{"formula": "PtNi4Zr", "sg": "F-43m, #216", "xc": "r2SCAN", "shear modulus G [GPa]": 104, "Young's modulus E [GPa]": 268, "Poisson's ratio": 0.29, "calculated density [g cm⁻³]": 11.3, "bulk modulus [GPa]": 217, "elastic anisotropy index Aᵁ": 0.02}
{"formula": "chalcopyrite zinc tin arsenide", "sg": "I-42d, #122", "measured": "Young's modulus 98 GPa, density 5.534 g/cm³ (chalcopyrite, X-ray)", "xc": "r²SCAN+rVV10", "shear modulus G [GPa]": 35.6, "Young's modulus E [GPa]": 90.3, "Poisson's ratio": 0.27, "calculated density [g cm⁻³]": 5.55, "bulk modulus [GPa]": 64.8, "elastic anisotropy index Aᵁ": 0.61}
{"formula": "Hg5S3SeTe", "sg": "R3m", "xc": "HSE06", "ΔE_f [eV atom⁻¹]": -0.24}
{"formula": "C54 TiGe2", "sg": "Fddd", "measured": "a = 8.618, b = 5.037, c = 8.796 Å (powder XRD, on the paper's own axes), density 6.69 g/cm³ (TiSi2 type, X-ray)", "xc": "r2SCAN", "unit cell dimension a [Å]": 5.044, "b-axis length [Å]": 8.623, "unit-cell parameter c [Å]": 8.736, "calculated density [g cm⁻³]": 6.752, "average nearest-neighbour interatomic distance [Å]": 2.618, "distance from germanium to the closest atom in its first coordination shell [Å]": 2.618}
{"formula": "SnAs2Se4", "sg": "R-3m", "xc": "r²SCAN+rVV10", "C11 [GPa]": 98.4, "C12 [GPa]": 34.7, "C13 [GPa]": 24.7, "C33 [GPa]": 44.9, "C44 [GPa]": 26.6, "C14 [GPa]": 10.6}
{"formula": "Ti2HfO6 (2-1-12)", "sg": "P-31m, #162", "xc": "r2SCAN", "surface energy [J m-2]": 1.19}
{"formula": "Au2RbCs3P2", "sg": "Pm, #6", "case": "ε_biax = +3% in the (001) plane", "xc": "r²SCAN-L", "calculated direct band gap [eV]": 1.064}
{"formula": "GeAl2O4", "sg": "Ama2, #40", "case": "Cd replacing Al, 1 out of 12", "xc": "MS0", "M_tot per cell [μ_B]": 1, "largest on-site spin moment [μ_B]": 0.351}